DFT results

r2SCAN with HSE06 band edges run on GaAl3O6 in R-3, native oxygen interstitial (O_i), in the growth that favours it most (remark: further charges may be stable) finished: formation energy (charge +2, Fermi level at VBM) = 2.81 eV, formation energy (charge +1, Fermi level at VBM) = 3.23 eV, formation energy (charge 0, Fermi level at VBM) = 4.92 eV, formation energy (charge -1, Fermi level at VBM) = 8.91 eV, formation energy (charge -2, Fermi level at VBM) = 12.71 eV
r2SCAN with HSE06 band edges run on MgScGaO4 in Imma, vacant magnesium site (VMg), in the growth that favours it most (remark: further charges may be stable) finished: defect formation energy E^f for a mid-gap Fermi level = 2.33 eV
r²SCAN run on Rb2PaSi3O9 in P63/m finished: EFG V_zz (Rb) = 5.77 ×10²¹ V/m², electric field gradient asymmetry η at the rubidium nucleus = 0.00, magnitude of e²qQ/h at the Rb site = 18.6 MHz, highest-frequency Rb NQR line = 9.31 MHz, EFG V_zz (Si) = 3.12 ×10²¹ V/m², electric field gradient asymmetry η at the silicon nucleus = 0.92
r²SCAN run on CuAg5 in Cm finished: worst-axis resistivity scaling figure of merit ρ_0 × λ = 9.71 ×10⁻¹⁶ Ω m²
r2SCAN with HSE06 band edges run on Li3BO3 in P21/c, Cl on O's site, site 4e at 0.14 0.17 0.72 finished: E_ZPL (hole capture, initial charge -1) = 4.52 eV, relaxation energy for hole capture in charge state -1 = 1.96 eV, mean energy of the phonons coupled to hole capture by a centre of charge -1 = 101 meV, lower limit on the Huang–Rhys factor for hole capture by a center of charge -1 = 19.4, ΔE_b (classical, nonradiative hole capture, q = -1) = 0.84 eV, PL band maximum ħω_max for radiative capture of a VBM hole in charge state -1 = 2.56 eV
rVV10 run on cinnabar-type HgSe in P3221 finished: wavenumber of the lowest-lying optical phonon at the Brillouin zone centre (negative if imaginary) = 29.17 1/cm
r2SCAN+rVV10 run on SrSn2As2 in R-3m finished: mean atomic volume = 27.5 Å³/atom [measured: volume = 27.27 Å³/atom (diffraction)]
r2SCAN+rVV10 run on Ba8Ag3Au in R-3m finished: bulk modulus = 12 GPa
r²SCAN run on Y5Pd4Cu in P4/mmm finished: mean atomic volume = 21.3 Å³/atom
r²SCAN run on K2Sn2O3 in I213 finished: frequency of the strongest Raman-active phonon = 231 1/cm, area percentage of the strongest Raman peak = 51, absolute Raman efficiency of the dominant peak = 1800 ×10⁻⁹ per cm per sr, summed Raman efficiency ΣS_i (all peaks) = 3500 ×10⁻⁹ per cm per sr, mean optical dielectric constant = 4.58
r²SCAN run on hexagonal BN in P63/mmc, interstitial chromium (Cr_i) diffusion, q=+1, unpaired electrons: 5 finished: 2D migration barrier in the (0 0 1) plane = 0.12 eV
r2SCAN with spin–orbit coupling run on NbFeP in Pnma, electrons in the conduction band (remark: The undoped crystal's own electrons and holes change the coefficient by 10 μV/K or more up to 10²¹ per cm³ at 300 K, up to 10²¹ at 600 K and up to 10²¹ at 900 K, and the second set's often at heavier doping and lower temperature too. Those values, of which some even have their sign reversed, hang on the overlap, and on giving electrons and holes the same relaxation time. r2SCAN can close a real gap) finished: thermoelectric power (TEP) at 600 K with doping of 1e+18 per cubic centimetre = -3 uV/K, thermoelectric power (TEP) at 600 K with doping of 1e+19 per cubic centimetre = -3 uV/K, thermoelectric power (TEP) at 600 K with doping of 1e+20 per cubic centimetre = -3 uV/K, thermoelectric power (TEP) at 600 K with doping of 1e+21 per cubic centimetre = -4 uV/K
r²SCAN run on Eu2Ir2O7 in Fd-3m finished: reflectance at a wavelength of 450 nm = 19 %, reflectance at a wavelength of 550 nm = 11 %, reflectance at a wavelength of 633 nm = 3 %, reflectance at a wavelength of 650 nm = 2 %
r2SCAN+rVV10 run on C14H4N2O8Zn2 in P42/mnm finished: magnitude of e²qQ/h at the N site = 3.49 MHz, highest-frequency N NQR line = 2.86 MHz, EFG V_zz (H) = 2.91 ×10²¹ V/m², electric field gradient asymmetry η at the hydrogen nucleus = 0.05, magnitude of e²qQ/h at the H site = 0.201 MHz, highest-frequency H NQR line = 0.153 MHz
r²SCAN run on M'-YTaO4 in P2/c, +4.5% shear strain between [010] and [100] finished: wavenumber of the lowest-lying optical phonon at the Brillouin zone centre (negative if imaginary) = 115.7 1/cm
r2SCAN+U+rVV10 run on TlFe2Cl8 in C2/m (remark: has imaginary modes; without LO-TO splitting) finished: highest phonon wavenumber at q = 0 (without LO–TO splitting) = 414 1/cm
HSE run on Gd2NiO4 in I4/mmm finished: max abs(m) in Gd atomic spheres = 6.84 Bohr magnetons, max abs(m) in Ni atomic spheres = 1.60 Bohr magnetons
HSE06 with spin–orbit coupling run on Si0.5625Ge0.4375/Si0.4375Ge0.5625 on Si(001) finished: conduction band step from Si0.5625Ge0.4375 to Si0.4375Ge0.5625 = 0.0486 eV, valence band step from Si0.4375Ge0.5625 to Si0.5625Ge0.4375 = -0.132 eV, calculated band gap E_g of Si0.5625Ge0.4375 = 0.816 eV, calculated band gap E_g of Si0.4375Ge0.5625 = 0.733 eV
r²SCAN run on Sc5PtCu2 in I4/mcm finished: free-carrier plasma frequency = 2.15 eV, square root of the mean-square Fermi velocity = 1.78 ×10⁵ m/s, product of resistivity and mean free path = 20.8 ×10⁻¹⁶ Ω m², smallest intraband plasma frequency = 1.42 eV, plasma frequency along the direction where it is highest = 2.43 eV, ρ_0λ along the best axis = 16.6 ×10⁻¹⁶ Ω m²
r²SCAN run on Nb3Co2Mg3 in P-62m finished: wavenumber of the lowest-lying optical phonon at the Brillouin zone centre (negative if imaginary) = 92.86 1/cm
r²SCAN run on Sr3Mn2O6 in I4/mmm finished: average manganese spin moment with its induced spin polarisation included = 3.77 Bohr magnetons
r2SCAN+rVV10 run on TiSnPt2Se8 in P2/m finished: wavenumber of the lowest-lying optical phonon at the Brillouin zone centre (negative if imaginary) = -121.8 1/cm
r²SCAN run on Na2Cu3Ge4O12 in P-1 finished: hole effective mass m_h* at 8° to the [10−1] axis = 2.0 m₀, hole effective mass m_h* at 9° to the [110] axis = 5.2 m₀
r²SCAN run on CaCu2O3 in Pmmn, at 300 K finished: lattice thermal conductivity along the a axis = 10 W m⁻¹ K⁻¹, b-axis lattice thermal conductivity = 9.6 W m⁻¹ K⁻¹, c-axis lattice thermal conductivity = 3.6 W m⁻¹ K⁻¹
r2SCAN+rVV10 with HSE06 band edges run on bilayer with PbI2 on top of HfNI (remark: this method failed a lab check: barrier for holes) finished: valence band step from PbI2 to HfNI = 1.575 eV
r²SCAN run on Li3Sn2 in P21/m finished: reflectance at a wavelength of 450 nm = 58 %, reflectance at a wavelength of 550 nm = 62 %, reflectance at a wavelength of 633 nm = 61 %, reflectance at a wavelength of 650 nm = 61 %
r²SCAN run on Ni6Sb2P in P-62m finished: free-carrier plasma frequency = 4.07 eV, square root of the mean-square Fermi velocity = 3.58 ×10⁵ m/s, product of resistivity and mean free path = 11.9 ×10⁻¹⁶ Ω m², smallest intraband plasma frequency = 4.05 eV, plasma frequency along the direction where it is highest = 4.13 eV, ρ_0λ along the best axis = 10.8 ×10⁻¹⁶ Ω m²
HSE run on C4H12Cl9NW3 in P-3m1 finished: calculated minimum direct energy gap = 1.53 eV
GGA-PBEsol run on MgCdS2 in Pmmn finished: heat of formation = -1.01 eV atom⁻¹
r²SCAN run on Ir6Zn5Si in Immm finished: average Ir Bader charge = -0.76 e, average Zn Bader charge = 0.63 e, average Si Bader charge = 1.39 e
r²SCAN run on Li3Zn2Sn4 in P63/mmc finished: mean atomic volume = 21.6 Å³/atom [measured: volume = 21.82 Å³/atom (293 K, diffraction)]
r²SCAN run on La2MnPd3Ge4 in P-4m2 finished: shear modulus of elasticity = 41.4 GPa, modulus of elasticity = 110 GPa, lateral contraction ratio ν = 0.33, ρ_calc = 7.97 g cm⁻³, B = 106 GPa, universal anisotropy index A^U = 0.54